Calculated properties

Crystal  Symmetry  Method  Result  experiment
CuInTe2  R3m  GGA-PBEsol  lowest optical phonon frequency at Γ (imaginary shown as negative) 31.28 1/cm; mean linear expansion coefficient α at room temperature 8.258 10⁻⁶/K; in-plane (⊥ c) coefficient of linear thermal expansion at room temperature 8.134 10⁻⁶/K; linear thermal expansion coefficient parallel to the c axis at room temperature 8.505 10⁻⁶/K; overall Grueneisen parameter (T = 300 K) 0.889; Cp(300 K) 97.92 J/(mol K)  CuInTe2 (I-42d): linear thermal expansion coefficient = 8.6 10⁻⁶/K (300 K, quoted from Petrov and Shtrum), linear thermal expansion coefficient = 9.29 10⁻⁶/K (300 K, quoted from Novikova); CuInTe2 (chalcopyrite, I-42d): linear thermal expansion coefficient = 7.1 10⁻⁶/K (300 K)
CoAl2 intermetallic  No. 139  GGA-PBEsol  lowest optical phonon frequency at Γ (imaginary shown as negative) 232.8 1/cm; mean linear expansion coefficient α at room temperature 11.18 10⁻⁶/K; overall Grueneisen parameter (T = 300 K) 1.747; Cp(300 K) 67.23 J/(mol K); S(298.15 K) 70.47 J/(mol K)  -
LaSc2In2N5 (lanthanum scandium indium nitride)  No. 12  r²SCAN  lowest optical phonon frequency at Γ (imaginary shown as negative) 88.26 1/cm; mean linear expansion coefficient α at room temperature 10.93 10⁻⁶/K; overall Grueneisen parameter (T = 300 K) 2.005; Cp(300 K) 210.2 J/(mol K); S(298.15 K) 228.9 J/(mol K)  -
Ca2MgBiAs  Cmc21  GGA-PBEsol  lowest optical phonon frequency at Γ (imaginary shown as negative) 50.75 1/cm; mean linear expansion coefficient α at room temperature 16.93 10⁻⁶/K; overall Grueneisen parameter (T = 300 K) 1.395; Cp(300 K) 121.25 J/(mol K); S(298.15 K) 188.50 J/(mol K)  -
Ba2AgAs (barium silver arsenide)  No. 166  PET-OMAD-S (machine-learned potential)  lowest optical phonon frequency at Γ (imaginary shown as negative) 56.41 1/cm; mean linear expansion coefficient α at room temperature 3.892 10⁻⁶/K; overall Grueneisen parameter (T = 300 K) 0.251; Cp(300 K) 98.52 J/(mol K); S(298.15 K) 210.68 J/(mol K)  -
nisbite (nickel diantimonide) (NiSb2)  -  GGA-PBEsol  lowest optical phonon frequency at Γ (imaginary shown as negative) 86.45 1/cm; mean linear expansion coefficient α at room temperature 9.806 10⁻⁶/K; overall Grueneisen parameter (T = 300 K) 1.529; Cp(300 K) 73.14 J/(mol K); S(298.15 K) 109.11 J/(mol K)  -
silicon-III (Si)  -  r²SCAN  lowest optical phonon frequency at Γ (imaginary shown as negative) 175.0 1/cm; overall Grueneisen parameter (T = 300 K) 0.427; Cp(300 K) 20.29 J/(mol K); S(298.15 K) 19.97 J/(mol K)  Si (Fd-3m): Grüneisen parameter = 0.45 (298 K), standard entropy = 18.8 J/(mol K) (298.15 K, evaluated compilation); Si (fcc, Fd-3m): heat capacity = 19.7 J/(mol K) (293 K)
Hf3TaC4 (hafnium tantalum carbide)  No. 47  PET-OMAD-S (machine-learned potential)  lowest optical phonon frequency at Γ (imaginary shown as negative) 116.5 1/cm; mean linear expansion coefficient α at room temperature 5.940 10⁻⁶/K; overall Grueneisen parameter (T = 300 K) 1.709; Cp(300 K) 151.44 J/(mol K); S(298.15 K) 162.24 J/(mol K)  -